Calculated properties

r2SCAN run on Mg3MoN4 (P-1) finished: net spin moment = 0.00 μ_B/atom
r2SCAN run on Ag4CoSc5(110) surface (P4/mmm, no. 123), film 9.2 angstroms in thickness finished: net spin moment = 0.03 μ_B/atom
r2SCAN+U run on FeNi2SbO6 (R3, no. 146) finished: net spin moment = 0.00 μ_B/atom
r2SCAN run on GaCo4Y (P6/mmm, no. 191) finished: net spin moment = 0.00 μ_B/atom; vs experiment: GaCo4Y (alloy, P6/mmm): saturation moment per atom 0.7167 μB (4 K, magnetisation to 9 T)